Simulation summary

At the DFT-r2SCAN level, tetragonal NNb2O5Sr2 (#123) shows a V_zz at the Nb nucleus of -6.09 ×10²¹ V/m², a η_Q(Nb) of 0.00, an absolute value of eQV_zz/h at the niobium nucleus of 47.1 MHz, a frequency of the uppermost Nb NQR line of 7.85 MHz, a V_zz at the N nucleus of -3.80 ×10²¹ V/m² and a η_Q(N) of 0.00.
According to r2SCAN+rVV10 with HSE06 band edges, Fm-3m GeTe(100) on Fm-3m SrO(100) has a valence band offset E_v(GeTe) − E_v(SrO) of 2.61 eV and a conduction band offset E_c(GeTe) − E_c(SrO) of -1.88 eV.
According to r2SCAN+rVV10, trigonal ISbTe (#156) has a ΔH_f of -0.4 eV atom⁻¹. Experiment gives ISbTe (C2/m) a formation enthalpy of -55.9 kJ/mol (at 298 K, by electromotive force measurements).
At the DFT-r2SCAN level, the (001) surface of LiLaMg2 (P42/mmc) shows a surface energy γ of 0.8 J/m².
At the DFT-r2SCAN level, trigonal Al2ErGe2 (#164) shows an absolute value of eQV_zz/h at the germanium nucleus of 8.59 MHz and a frequency of the uppermost Ge NQR line of 1.43 MHz.
According to DFT-r2SCAN, monoclinic InPd4Pt2 (#12) has an incompressibility of 194 GPa.
According to HSEsol, TlCr5Se8 (C2/m) has a calculated E_gap of 0.9 eV.
According to DFT-r2SCAN, cubic AlF6In3 (#225) has a n(In 5s) per atom summed over filled states of 1.8, an In 5s-band center vs. VBM (occupied states) of -2.02 eV, a n(In 5p) per atom summed over filled states of 0.5, an In 5p-band center vs. VBM (occupied states) of -4.36 eV, a n(Al 3p) per atom summed over filled states of 0.5 and an Al 3p-band center vs. VBM (occupied states) of -5.60 eV.
According to r2SCAN+rVV10, hexagonal ZnO(11-20) covered by tetragonal CoPt(001) (remark: this method failed a lab check: work of separation) has a work of separation per unit area of 1.99 J/m².
According to DFT-r2SCAN, trigonal O6PtRuSr (#149) has a mean phonon frequency of 343 cm^-1, an equivalent Debye temperature for the first phonon frequency moment of 658 K, a width of the widest forbidden frequency range between phonon bands of 123 cm^-1, a ZPE of 63.8 meV/atom and a c_V(298 K) of 0.362 J/(g K).
According to r2SCAN+U, tetragonal CrGeMnO6 (#102) has a site-averaged Mn spin moment (incl. induced contributions) of 3 Bohr magnetons and a site-averaged Cr spin moment (incl. induced contributions) of 2 Bohr magnetons.
At the revM06 level, Cs3TaSe2Po2 (Fmm2) shows a calculated E_gap of 3.8 eV.
According to r2SCAN+rVV10 shifted to the HSE06 gap, orthorhombic HgS (#59) has a RI at 589 nm (along a) of 3.24, an index of refraction for b-polarized light (589 nm) of 3.04 and a refractive index n in the crystallographic c direction at λ = 589 nm of 3.15. In experiments on HgS (P3121), the refractive index is 3.256 (at 620 nm, along c, 295 K). In experiments on HgS (α, P3121), the refractive index is 2.854 (at 589 nm, in the basal plane, 298 K).
According to DFT-r2SCAN, orthorhombic Ge4Ir2ScY (#71) has a n(Y 4d) per atom summed over filled states of 2.0, an occupied Y 4d band centre relative to E_F of -2.63 eV, a n(Sc 3d) per atom summed over filled states of 1.9, an occupied Sc 3d band centre relative to E_F of -2.31 eV, a n(Ir 5d) per atom summed over filled states of 8.1 and an occupied Ir 5d band centre relative to E_F of -3.31 eV.
According to DFT-r2SCAN, rhombohedral Ga7NP3Sb3 (#160) (on the lattice of Ga7NP3As3) has a calculated E_gap of 0.0 eV.
At the DFT-r2SCAN level, tetragonal Ag6AlMg (#123) shows a ΔH_f of -0.1 eV atom⁻¹.
According to DFT-r2SCAN, orthorhombic CaMg2O7Ti2 (#36) (at 600 K) has a phonon thermal conductivity along the a axis of 2.6 W/m·K, a lattice contribution to the b-axis thermal conductivity of 2.9 W/m·K and a lattice thermal conductivity along the c axis of 2.6 W/m·K.
At the HSE03 level, the (110) surface of tetragonal InSe4Sn3 (#123) (8.9 Å film) shows an average DOS within approximately ±0.2 eV of the Fermi level of 0.169 states/eV per atom.
At the DFT-r2SCAN level, tetragonal AgTc2Ti3 (#123) shows a n(Ti 3d) per atom summed over filled states of 2.8, an occupied Ti 3d band centre relative to E_F of -2.00 eV, a n(Tc 4d) per atom summed over filled states of 6.3, an occupied Tc 4d band centre relative to E_F of -2.27 eV, a n(Ag 4d) per atom summed over filled states of 9.7 and an occupied Ag 4d band centre relative to E_F of -5.53 eV.
According to r2SCAN+rVV10, TaTe4I (P-1) has a hole DOS effective mass of 0.86 m₀, a N_V (300 K) of 2e+19 cm^-3 and a splitting of the top two valence bands of 0.25 eV.
According to DFT-r2SCAN, orthorhombic Ga3Mn2Nb3 (#71) has a n(Nb 4d) per atom summed over filled states of 4.4, an occupied Nb 4d band centre relative to E_F of -2.37 eV, a n(Mn 3d) per atom summed over filled states of 5.6, an occupied Mn 3d band centre relative to E_F of -2.66 eV, a n(Ga 4s) per atom summed over filled states of 1.1 and an occupied Ga 4s band centre relative to E_F of -7.33 eV.
According to r2SCAN+rVV10, Cs2Cd2SeS2 (C2/m) has an atomic volume of 32 A^3/atom.
At the DFT-r2SCAN level, the (103) surface of SrNiPdBi2 (P21/m) (no spin) shows a surface energy γ of 0.7 J/m².
According to r2SCAN+rVV10, C14H24Cl2N4O10 (P-1) has a calculated E_g (direct) of 4.41 eV.